Computed values

Compound, Space group, Case, Method, Remark, Result, expt.
orthorhombic Ag1 Bi2 O6 Sr1, "Cmmm, no. 65", "wavelength: 633, thickness: 200", PBEsol, -, yellowness (b*) -5; chroma 6; solar absorptance of a flat surface 75 %; visible light transmittance of a film 200 nm thick 4 %; width of the spectral range with hyperbolic behavior 0.00 eV; polarization-dependent reflectance difference (633 nm) 6 points, -
MgCdF4, Cmc21, -, r²SCAN, without LO-TO splitting, ω_max(Γ) 612 cm-1, -
Th3P4-type Th3Sb4, -, -, r²SCAN, -, magnetic moment 0.00 μ_B/atom, -
1T-niobium disulphide, -, "isolated sheet, thickness 1 layer", PBE+D3(BJ), -, cleavage energy Ecl 0.60 J/m², -
trigonal Ba2 Cu7 Sc2, "P-3m1, no. 164", (0001) slab, r²SCAN, -, surface energy 0.18 J/m², -
calcite (calcium carbonate), -, -, DD-r²SCANH, -, DD-r²SCANH Eg(min. direct) − Eg(fundamental) 0.33 eV, -
L12 YPt3, -, -, r²SCAN, doubtful, N(E) within ~0.2 eV of EF 0.673 states/eV per atom, -
BaAl6Ge2, P4/mmm, -, PBEsol, -, formation enthalpy -0.17 eV atom⁻¹, -
cubic tantalum oxide nitride, "P2_13, no. 198", -, r²SCAN, -, atomic volume 10.5 Å³/atom, TaON (P21/c): volume = 10.76 Å³/atom (diffraction)
CaC2-type strontium dicarbide, -, -, PBEsol, -, atomic volume 18.5 Å³/atom, volume = 19.09 Å³/atom (diffraction)
orthorhombic H7 Ir1 K2, "Imm2, no. 44", -, r²SCAN, -, ρ_calc 3.18 g/cc; atomization energy per atom 2.92 eV atom⁻¹, -
orthorhombic Cu2 Hf1 Mg1 Te4, "Cmm2, no. 35", -, HSEsol, -, magnetic moment 0.00 μ_B/atom, -
cubic In1 Na1, "Fd-3m, no. 227", -, PBEsol, -, frequency of the lowest Γ-point optical mode (negative values denote imaginary frequencies) 98.62 cm-1; electron mean free path λ (300 K) 11.90 nm, -
Rh2Be, I4/mcm, -, PBEsol, -, formation enthalpy -0.30 eV atom⁻¹, -
GaBAs2, P-4m2, -1.2% biaxial strain in the (001) plane, r²SCAN, -, atomic volume 17.7 Å³/atom, -
TlF, Fm-3m, -, rev-vdW-DF2, -, ρ_calc 8.44 g/cc; energy above the convex hull of competing phases 31 meV/atom, TlF (Pbcm): density = 8.2 g/cm³